First-principles data

PBEsol predicts that cubic diamond (C) ((001) plane strained biaxially by +0.8%) has a minimum optical phonon frequency ω_min at the Γ point (imaginary modes negative) of 1290 1/cm, an average lattice thermal conductivity at 300 K of 2229 W/(m K), an in-plane (⊥ c) lattice thermal conductivity at 300 K of 2223 W/(m K), a κph ∥ c at 300 K of 2240 W/(m K) and an average lattice thermal conductivity of the isotopically pure crystal at 300 K of 3103 W/(m K). In experiments on unstrained C (Fd-3m), the thermal conductivity is 2200 W/(m K) (300 K). In experiments on unstrained C (diamond, Fd-3m), the thermal conductivity is 2000 W/(m K) (type I) and the thermal conductivity is 2000 W/(m K).
r²SCAN predicts that PbPa2ZrO8 (space group I-4) has a bulk elastic modulus of 139 GPa.
PBE predicts that rock-salt ZrB (space group No. 225) has a density of states N(E) averaged over approximately EF ± 0.2 eV of 0.591 states/eV per atom and an average band velocity magnitude at EF of 6.387 10⁵ m/s.
PBE linear response predicts that orthorhombic MnRuAl (space group No. 65) (transition: Curie) has a Curie-Weiss temperature from linear response of -949 K and a spin-wave bandwidth (linear response) of 160 meV.
PBEsol predicts that tetragonal VNbC (space group No. 119) (lattice fixed to that of VMoC) has a density of states N(E) averaged over approximately EF ± 0.2 eV of 0.833 states/eV per atom, an isotropically averaged Drude plasma energy of 3.528 eV, an in-plane Drude plasma frequency of 3.996 eV, an intraband plasma frequency ωp (E ∥ c) of 2.326 eV, a directionally averaged resistivity–mean free path product of 10.60 10⁻¹⁶ Ω m² and a resistivity–mean free path product in the basal plane of 8.259 10⁻¹⁶ Ω m².
PBEsol predicts that hexagonal SrHgSn (space group No. 186) has an average volume per atom of 27.9 Å³/atom.
PBEsol gives InAlN2 (space group R-3m) a unit-cell edge length a of 3.074 Å, a unit-cell parameter c of 15.25 Å, a density ρ of 6.778 g cm⁻³, an average distance from each atom to its closest neighbor of 2.139 Å, a shortest N nearest-neighbour distance of 2.091 Å and a first-shell N bond distance (max.) of 2.283 Å.
r²SCAN predicts that orthorhombic Ni2Ga (space group No. 62) (spin-paired calculation) has a formation energy of -0.33 eV atom⁻¹.
r²SCAN gives rhombohedral Zn3SeO6 (space group No. 146) a density ρ of 6.16 g cm⁻³, a formation energy with respect to competing phases of 75 meV atom⁻¹ and a cohesive energy (E_coh) of 3.60 eV atom⁻¹.
r2SCAN+rVV10 predicts that trigonal Li4CrSe2Br3 (space group No. 164) has an average volume per atom of 19.1 Å³/atom.
VASP (PBEsol) predicts that niobium-doped WS2 containing 8 mol% WSe2, with a dopant concentration of 10^17.4 cm⁻³, grown at 650 °C and anion share 0.75 has a log₁₀ of the hole density in cm⁻³ of 17.12, an acceptor energy level of 0.107 eV and a dopant supersaturation of -1.18 eV.
PBE predicts that cubic Ti2RuSn (space group No. 216) has a site magnetic moment (max.) of 1.16 μ_B, a Js of 0.35 T, a magnitude of the spin polarization at the Fermi level of 100 % and a magnetic energy difference ΔE = E_other − EFM (lowest-energy other order) of 47 meV per magnetic atom.
r2SCAN+U gives tetragonal Co2(AsO4)F (space group No. 141) an average volume per atom of 12.3 Å³/atom.
vdW-DF-C09 gives TiSi (space group Fm-3m) a density of states N(E) averaged over approximately EF ± 0.2 eV of 0.294 states/eV per atom and an average band velocity magnitude at EF of 3.482 10⁵ m/s.
r²SCAN predicts that hexagonal LiCa2Mg3 (space group No. 194) has an electron-phonon resistivity at 300 K of 11.8 micro-ohm cm.
r²SCAN gives monoclinic Th2C2N (space group No. 12) a formation energy of -0.91 eV atom⁻¹.